r2SCAN meta-GGA gives Ag₄InF₇ in P1̄ an elastic stiffness constant C24 of -3.3 GPa, an elastic stiffness constant C25 of 9.2 GPa, an elastic stiffness constant C26 of -2.9 GPa, an elastic stiffness constant C34 of -5.0 GPa, an elastic stiffness constant C35 of 15.1 GPa and an elastic stiffness constant C36 of 0.0 GPa.

r2SCAN meta-GGA predicts that 2H-NbS2 in P63/mmc has a photon-energy span of the optically clear window above the lowest-lying plasmon mode of 0.00 eV, a width of the spectral range with hyperbolic behavior of 0.40 eV, a C*ab of 12, a L* colour parameter of 58, an a* (CIE 1976 L*a*b*) of 1 and a b* value of -12.

DFT (PBEsol) gives Zr₄GaSi in I422 a density of states within about 0.2 eV of the Fermi energy of 0.753 states/eV per atom, an isotropic shear modulus μ (Hill approximation) of 78.01 GPa, a VRH Young's modulus of 193.5 GPa, a C11 of 197.8 GPa, a C12 of 84.31 GPa and a C13 of 82.30 GPa.

r2SCAN meta-GGA predicts that NdVGe₃ in P6₃/mmc has a volume-normalised absorption cross-section of a small spherical particle in water over 400–700 nm of 8.0 μm²/μm³ and a volume-normalised absorption cross-section of a small spherical particle in water over 700–1350 nm of 2.4 μm²/μm³.

HSE06 hybrid DFT gives ordered Sr₀.₅Ca₀.₅Co₂Ge₂ in Cmmm a lowest zone-center optical phonon frequency (negative if imaginary) of 118.4 1/cm.

r2SCAN meta-GGA predicts that C in place of N at the interface of Pt(001) on GaN(0001) (0.71×10¹⁴ per cm²) (remark: the reference site may not be converged; an idealized interface; this method failed its lab check on Si and Ge) has a segregation energy E_seg from the GaN interior of -0.66 eV.

r2SCAN meta-GGA gives Ca₃AuGa₃ in C2/m an average volume of calcium atoms by Bader partitioning of 15.4 Å³, an average volume of gold atoms by Bader partitioning of 30.8 Å³ and an average volume of gallium atoms by Bader partitioning of 30.6 Å³.

HSE06 + spin-orbit coupling predicts that holes in BaSr2O3 in P-3m1 has a Seebeck coefficient (1e+18 cm⁻³ doping, 900 K) of 905 μV K⁻¹, a Seebeck coefficient (1e+19 cm⁻³ doping, 900 K) of 707 μV K⁻¹, a Seebeck coefficient (1e+20 cm⁻³ doping, 900 K) of 509 μV K⁻¹ and a Seebeck coefficient (1e+21 cm⁻³ doping, 900 K) of 312 μV K⁻¹.

Measurements on Y2OS2 (P21/c) find a volume of 19.20 Å³/atom (293 K, diffraction). rVV10 gives Y₂OS₂ in P4/nmm a volume of 20.9 Å³ per atom.

HSE06 + spin-orbit coupling predicts that mobile electrons in olivine-type Ca₂SnS₄ has a Seebeck coefficient (1e+18 cm⁻³ doping, 600 K) of -651 μV K⁻¹, a Seebeck coefficient (1e+19 cm⁻³ doping, 600 K) of -453 μV K⁻¹, a Seebeck coefficient (1e+20 cm⁻³ doping, 600 K) of -257 μV K⁻¹ and a Seebeck coefficient (1e+21 cm⁻³ doping, 600 K) of -77 μV K⁻¹.

r2SCAN meta-GGA predicts that ZrNiAl-type LaPdSn has a F_vib(50 K) of 18 meV per atom, a F_vib(100 K) of 12 meV per atom, a F_vib(200 K) of -17 meV per atom, a F_vib(298 K) of -56 meV per atom, a F_vib(600 K) of -223 meV per atom and a F_vib(1000 K) of -505 meV per atom.

HSE06 + spin-orbit coupling predicts that mobile electrons in SrSnV₂O₈ in C2/c has a Seebeck coefficient (1e+18 cm⁻³ doping, 600 K) of -768 μV K⁻¹, a Seebeck coefficient (1e+19 cm⁻³ doping, 600 K) of -570 μV K⁻¹, a Seebeck coefficient (1e+20 cm⁻³ doping, 600 K) of -372 μV K⁻¹ and a Seebeck coefficient (1e+21 cm⁻³ doping, 600 K) of -173 μV K⁻¹.

DFT (PBEsol) gives Ag2SrO2 in C2/c an average electron effective mass of 1.03 mₑ.

r2SCAN meta-GGA predicts that Zn₂₇Se₂₆ in Imm2 (spin-unpolarized) has a ρ of 5.22 g/cm3 and a cohesive energy Ec of 2.78 eV/atom.

r2SCAN meta-GGA predicts that CaYCo₄P₄ in P4/mmm has a zz component of the Co electric-field-gradient tensor in its principal axis system of -2.45 ×10²¹ V/m², an asymmetry parameter η of the Co EFG tensor of 0.31, a magnitude of CQ(Co) of 24.9 MHz and a highest pure quadrupole resonance frequency of cobalt of 5.28 MHz.

r2SCAN meta-GGA predicts that Fe₅Co₂ in P1̄ has a plasma frequency of 6.16 eV, an rms band velocity at the Fermi level of 6.78 ×10⁵ m/s, a product of electrical resistivity ρ and carrier mean free path λ of 10.5 ×10⁻¹⁶ Ω m², a minimum plasma energy ħω_p of 5.93 eV, a maximum plasma frequency of 6.48 eV and a ρλ product along the best axis of 9.27 ×10⁻¹⁶ Ω m².

r2SCAN+U predicts that MnGeTeO₆ in P312 has a magnetization M of 0.00 μB per atom.

r2SCAN+rVV10 gives Ba2BiSe4 in Pbam a zz component of the Ba electric-field-gradient tensor in its principal axis system of -7.33 ×10²¹ V/m², an asymmetry parameter η of the Ba EFG tensor of 0.37, a magnitude of CQ(Ba) of 41.8 MHz, a highest pure quadrupole resonance frequency of barium of 21.4 MHz, a zz component of the Bi electric-field-gradient tensor in its principal axis system of -22.2 ×10²¹ V/m² and an asymmetry parameter η of the Bi EFG tensor of 0.08.

r2SCAN meta-GGA predicts that Ta3Nb3Rh2 in R32 has a plasma frequency of 3.71 eV, an rms band velocity at the Fermi level of 4.51 ×10⁵ m/s and a product of electrical resistivity ρ and carrier mean free path λ of 16.6 ×10⁻¹⁶ Ω m².

r2SCAN meta-GGA gives CaRuPtGe₂ in I4̄m2 a bulk elastic modulus of 118 GPa.

MS2 gives ordered Al₀.₅Ga₀.₅Te in P4/mmm a density of states within about 0.4 eV of the Fermi energy of 0.346 states/eV per atom.

r2SCAN meta-GGA predicts that KNa4CuO2Se in P4/mmm (-3% uniaxial strain along [001]) has an average strain perpendicular to the loading direction of 0.644 %.

HISS predicts that an isolated sheet of AcFI₂ has a valence band maximum below the vacuum level of 7.76 eV.

r2SCAN+U+rVV10 predicts that CsBiVCl₆ in P312 has a convex hull distance ΔE_hull of 50 meV per atom, a ρ of 3.31 g/cm3 and a ΔEf with SOC of -1.516 eV/atom.

PET-MAD-S 1.6 (machine-learned potential) predicts that ScRu2Ge2 in I4/mmm has a C44 of 31.96 GPa and a Poisson's ratio (Hill) of 0.357.

r2SCAN+rVV10 predicts that C₃₂H₃₂N₂ in P1̄ has a shear modulus of 4.3 GPa, a Young modulus of 11.6 GPa, a Poisson's ratio σ of 0.36, a ρ of 1.33 g/cm3, a bulk modulus B of 13.3 GPa and a universal anisotropy index (5G_V/GR + KV/KR − 6) of 2.8.

HSE06 hybrid DFT gives a (100) slab of Y₂MnSe₄ in Fd3̄m (terminated by half a plane of Mn over Y₂Se₄, from the bulk band edges) a valence band maximum below the vacuum level of 5.95 eV.

PET-OMAD-S (machine-learned potential) predicts that MgPd₆In in P4/mmm has a bulk elastic modulus of 151 GPa.

r2SCAN+rVV10 predicts that MnN2Cl2 in C2/m has an effective mass of electrons along the crystallographic a axis of 2.4 mₑ and a me* along b of 35 mₑ.

r2SCAN meta-GGA gives paracostibite CoSbS an optical dielectric constant of 21.9, an ε_ionic of 5.03, an index of refraction (n) of 4.67, a birefringence Δn of 0.463, a reflectance in the transparent region below the gap of 0.419 and an optical polarizability of 10.5 Å³ per formula unit.

r2SCAN meta-GGA predicts that Sr₂CuAu₄Sn₃ in P4̄m2 has a ρ of 9.62 g/cm3.

r2SCAN+rVV10 predicts that Ba2CaAg3Sb4 in P-4m2 has an average volume of barium atoms by Bader partitioning of 28.9 Å³, an average volume of calcium atoms by Bader partitioning of 14.9 Å³, an average volume of silver atoms by Bader partitioning of 24.1 Å³ and an average volume of antimony atoms by Bader partitioning of 35.5 Å³.